{"compound": "niobium disilicide", "space_group": "C222, orthorhombic", "method": "DFT-r2SCAN", "volume per atom [Å³/atom]": 14.6, "measured": "NbSi2 (P6222): volume 14.60 Å³/atom (diffraction)"}
{"compound": "LaPd2Sn", "space_group": "P63/mmc, hexagonal", "method": "DFT-r2SCAN", "L* value": 65, "colour parameter a*": 5, "colour coordinate b*": -2, "chroma C*": 6}
{"compound": "senarmontite (antimony trioxide)", "method": "DFT-r2SCAN", "net magnetic moment μ [μ_B/atom]": 0.00}
{"compound": "C12H32S2Si4", "space_group": "P-1", "method": "DFT-r2SCAN", "r²SCAN energy gap without spin-orbit interaction [eV]": 4.12}
{"compound": "Ca12Sn3SiO4", "space_group": "P4/mmm, tetragonal", "method": "DFT-PBEsol", "volume per atom [Å³/atom]": 21.4}
{"compound": "ZnSe", "space_group": "R3m", "system": "(11-20) surface, ending in ZnSe over ZnSe, from the bulk band edges", "method": "DFT-HSE06", "surface IP [eV]": 6.29, "measured": "ZnSe (phase not stated): surface ionisation energy 6.82 eV (photothreshold)"}
{"compound": "La2ScMg", "space_group": "P4mm, tetragonal", "method": "DFT-r2SCAN", "resistivity–mean free path product along the worst axis [×10⁻¹⁶ Ω m²]": 76.6}
{"compound": "GeAsSe(001)/ferroelectric orthorhombic HfO2(100) junction", "method": "r²SCAN+rVV10", "work per unit area to separate the interface into two free surfaces [J/m²]": 0.483, "d_min (film–substrate) [angstrom]": 2.95, "interfacial dipole [eV]": -0.856}
{"compound": "AgPoBr4", "space_group": "Cccm, orthorhombic", "method": "r²SCAN+rVV10", "spectral width of the indefinite-permittivity range [eV]": 1.92, "average interband ε₂ between 800 and 2500 nm": 3.0}
{"compound": "silicon phosphide", "space_group": "I4mm, tetragonal", "method": "DFT-PBEsol", "DOS within ~0.2 eV of EF [states/eV per atom]": 0.191, "mean Fermi speed [10⁵ m/s]": 14.84, "orientationally averaged unscreened plasma frequency [eV]": 8.329, "ab-plane unscreened plasma frequency [eV]": 9.900, "Drude plasma energy ħω_p along the c axis [eV]": 3.475, "(ρλ)_avg over directions [10⁻¹⁶ Ω m²]": 10.35}
{"compound": "Pd(111)/NiSi(111)", "method": "r²SCAN+rVV10", "interface distance d_int [angstrom]": 1.66}
{"compound": "K3USn2S6", "space_group": "C2/m", "method": "r²SCAN+rVV10", "closest U–S contact distance [angstrom]": 2.65, "closest Sn–S contact distance [angstrom]": 2.88, "closest K–S contact distance [angstrom]": 3.13}
{"compound": "Sc5Pt4Hg", "space_group": "R-3m, rhombohedral", "method": "DFT-r2SCAN", "volume per atom [Å³/atom]": 18.4}
{"compound": "FeCo6Ni2", "space_group": "Immm, orthorhombic", "method": "MACE-MPA-0 (machine-learned potential)", "formation enthalpy [eV/atom]": 0.00}
{"compound": "Hf5MoIn2", "space_group": "I4/mmm, tetragonal", "method": "DFT-r2SCAN", "resistivity–mean free path product along the worst axis [×10⁻¹⁶ Ω m²]": 27.4}
{"compound": "Y2ZnIn", "space_group": "Fm-3m", "method": "DFT-r2SCAN", "closest Y–In contact distance [angstrom]": 3.18, "closest Y–Zn contact distance [angstrom]": 3.18}
{"compound": "TlIrCl6", "space_group": "C2, monoclinic", "method": "r²SCAN+rVV10", "formation enthalpy [eV/atom]": -0.90}
{"compound": "RbLiSeCl6", "space_group": "P312, trigonal", "method": "r²SCAN+rVV10", "volume per atom [Å³/atom]": 28.6}
{"compound": "PbTi2O6", "space_group": "C2/m", "system": "Cl on O's site, site 4i at 0.35 0 0.89", "method": "DFT-HSE06", "(+/0) level relative to the valence band maximum [eV]": 2.22, "(+/0) level's depth below the conduction band minimum [eV]": 0.00}
{"compound": "TlFe(SeO4)2", "space_group": "R-3", "method": "r²SCAN+U", "electron effective mass m* [m_e]": 13.00}
{"compound": "BaGa2GeSiO8", "space_group": "C2/c, monoclinic", "system": "treated as non-magnetic", "method": "DFT-r2SCAN", "formation enthalpy [eV/atom]": -2.49}
{"compound": "Mn2AsPO7", "space_group": "Cm, monoclinic", "method": "DFT-HSE06", "computed bandgap [eV]": 4.26}
{"compound": "V2TiMoS8", "space_group": "Pmm2, orthorhombic", "method": "optB86b-vdW", "remark": "doubtful: it includes the strain energy of another functional's geometry", "formation enthalpy [eV/atom]": -1.10}
{"compound": "MgCrO3", "space_group": "Pnma", "method": "r²SCAN+U", "Cr 3d orbital occupancy per atom": 4.0, "occupied Cr 3d band center relative to the valence band maximum [eV]": -3.28, "O 2p orbital occupancy per atom": 5.1, "occupied O 2p band center relative to the valence band maximum [eV]": -3.27}